Simulation summary

When TaCoIr (P63/mmc) is calculated with r2SCAN meta-GGA, the modulus of rigidity is 129 GPa, the E is 335 GPa, the lateral contraction ratio ν is 0.30, the density ρ is 17.2 g/cm3, the bulk modulus is 275 GPa and the elastic anisotropy index Aᵁ is 0.46.
When CmZnPO (R-3m) is calculated with r2SCAN meta-GGA, the average Bader charge of Cm is 1.96 e, the mean Bader effective charge QB of Zn is 0.65 e, the mean Bader effective charge QB of P is -1.26 e and the mean Bader effective charge QB of O is -1.35 e.
We ran r2SCAN+rVV10 with HSE06 band edges on Ag2GeS3 (100) (Cmc2_1)/LuVO4 (100) (I4_1/amd) and found that its valence band discontinuity ΔEv (positive if higher in the film) is 2.88 eV and its conduction band discontinuity ΔEc (positive if higher in the film) is 0.08 eV.
When 3R-InAgO2 is calculated with HSE06 hybrid DFT, the formation energy is -1.12 eV atom⁻¹.
When SrO2 (C2/c) (+0.75% shear strain between [010] and [001]) is calculated with M06-SX (remark: doubtful: the differences between the cells may be largely numerical noise or rounding), the average electron effective mass is 0.89 m_0.
We ran r2SCAN+rVV10 with HSE06 band edges on the Bi vacancy (VBi) in stibnite-type BiSbSe3 (remark: further charges may be stable) and found that its zero-phonon line for electron capture in charge state -2 is 1.06 eV, its Franck–Condon relaxation energy on electron trapping by the -2 charge state is 0.78 eV, its average vibrational quantum for electron capture by a centre of charge -2 is 12 meV, its lower-bound Huang-Rhys factor for capture of an electron by the defect with charge -2 is 62.2 and its classical nonradiative multiphonon (NMP) barrier for electron capture in charge state -2 is 0.03 eV.
When Zn3Au2La (P6/mmm) is calculated with r2SCAN meta-GGA, the ρλ along the c-axis is 10.64 10⁻¹⁶ Ω m².
When the L12 GaFe3(110) surface (Pm-3m) (terminated by a half layer of Fe, with FeGa beneath) is calculated with r2SCAN meta-GGA, the isotropic surface stress f (tensile positive) is 2.1 N/m.
We ran r2SCAN meta-GGA on Ti4CaS8 (R-3m) and found that its DOS at the Fermi level is 0.36 per eV per atom.
We ran GGA-PBEsol on VCuO2 (P63/mmc) (on the lattice of ScCuO2) and found that its average nearest-neighbor distance is 1.920 Å and its ⟨d⟩ from the V site to its 6 NNs is 2.082 Å.
When Ga at the Si position (GaSi) in hexagonal WSi2 (P6_222) (at the chemical potential limit most favorable to the defect) is calculated with r2SCAN with HSE06 band edges (remark: Its formation energy is below zero at every Fermi level, so either the crystal takes up this defect in bulk, or a competing phase that would limit it isn't listed), the formation energy E_f of the defect with charge 0 for a Fermi level at the top of the valence band is -0.14 eV and the formation energy E_f of the defect with charge -1 for a Fermi level at the top of the valence band is -0.14 eV.
When Mn5Fe(PO4)6 (P1) is calculated with r2SCAN+U, the B/G is 3.10, the longitudinal speed of sound is 7.63 km/s, the speed of sound (transverse waves) is 3.62 km/s, the mean sound speed is 4.07 km/s, the Debye temp. is 530 K and the minimum phonon thermal conductivity is 1.6 W/m·K.
When MoHfO4 (C2/m) is calculated with r2SCAN+U, the magnetization M is 0.00 μB/atom.
When IrRh3La2As4 (P-4m2) is calculated with r2SCAN meta-GGA, the ρλ along the worst axis is 35.1 ×10⁻¹⁶ Ω m² and the degree of transport spin polarisation is -5 %.
We ran r2SCAN+rVV10 on P63/mmc Zr(10-11) on I4/mcm SrS2(001), fit 3 (remark: this method failed a lab check: work of separation) and found that its interface separation energy is 3.49 J m⁻².
We ran PET-MAD-S 1.6 (machine-learned potential) on Sc3As2S (Immm) (at 10 gigapascals) and found that its minimum optical phonon frequency ω_min at the Γ point (imaginary modes negative) is 100.5 cm-1.
When AlGa2N3 (alloy, P63mc) is measured, the band gap is 4.09 eV (film, photoluminescence peak). When AlGa2N3 (I-4m2) (at 10 gigapascals) is calculated with DFT-LDA, the theoretical direct band gap is 2.968 eV.
When AgZn2GaAl (P21/m) is calculated with r2SCAN meta-GGA, the ρλ along the worst axis is 15.3 ×10⁻¹⁶ Ω m².
We ran HSE06 + spin-orbit coupling on the In0.125Al0.6875Ga0.1875N/Ga0.1875Al0.8125N heterojunction, pseudomorphic on GaN(0001) and found that its conduction band discontinuity ΔEc (positive if higher in the second layer) is 0.693 eV and its theoretical band gap Eg of the second layer is 4.669 eV.
When Ti5Ir (P4/mmm) is calculated with MS-B86bl (remark: doubtful: it includes the strain energy of another functional's geometry), the formation energy is -0.32 eV atom⁻¹.
When Hf3ZrZn2N2 (Cm) is calculated with GGA-PBEsol, the bulk modulus B is 149 GPa.
When Tl2Au (I4/mcm) is calculated with r2SCAN meta-GGA, the first-step mass gain due to Al uptake is 2.5 %.
We ran HSE06 hybrid DFT on a Ni interstitial defect (Ni_i) in alpha-Al2O3 and found that its (0/2-) thermodynamic transition level above the valence band edge is 7.39 eV and its (0/2-) thermodynamic transition level below the conduction band edge is 0.71 eV.
When PtAgBr6 (C2/m) is calculated with mBEEF (remark: doubtful: it includes the strain energy of another functional's geometry), the formation energy is -0.36 eV atom⁻¹.
When Zr3SbN (Cmcm) is calculated with r2SCAN meta-GGA, the electric field gradient Vzz at Sb is 4.44 ×10²¹ V/m², the electric field gradient asymmetry η at the antimony nucleus is 0.29, the magnitude of e²qQ/h at the Sb site is 58.3 MHz, the frequency of the uppermost Sb NQR line is 17.2 MHz, the electric field gradient Vzz at N is -1.48 ×10²¹ V/m² and the electric field gradient asymmetry η at the nitrogen nucleus is 0.78.
We ran HSE06 + spin-orbit coupling on electron carriers in coulsellite (AlMg3CaNa3F14) and found that its thermopower S with 1e+18 carriers/cm³ at 300 K is -420 uV/K, its thermopower S with 1e+19 carriers/cm³ at 300 K is -229 uV/K and its thermopower S with 1e+20 carriers/cm³ at 300 K is -76 uV/K.
We ran r2SCAN meta-GGA on the (-111) surface of Cu4NiSi2S7 (P1) (ending in Si over S, from the bulk band edges) and found that its conduction band minimum below the vacuum level is 4.38 eV.
We ran r2SCAN meta-GGA on Ga3Cu2Ti (Cmmm) and found that its modulus of rigidity is 63.9 GPa, its E is 164 GPa, its lateral contraction ratio ν is 0.28, its density ρ is 7.59 g/cm3, its bulk modulus is 125 GPa and its elastic anisotropy index Aᵁ is 0.13.
We ran r2SCAN+D3(BJ) on SrAl2O4 (Pnma) and found that its direction-averaged hole mass mh (harmonic mean) is 1.254 m_0.
When Ni13Fe3 (P-6m2) is calculated with r2SCAN + spin-orbit coupling, the spin magnetisation is 1.25 T.
When MgCoO(PO4) (P-1) is calculated with HSE06 hybrid DFT, the theoretical energy band gap is 2.98 eV.
We ran r2SCAN+rVV10 on RaNaSb (P-62m) and found that its E_hull is 0.0 meV atom⁻¹, its E_coh per atom is 2.85 eV atom⁻¹, its density ρ is 5.52 g/cm3 and its SOC-corrected formation energy is -0.983 eV atom⁻¹.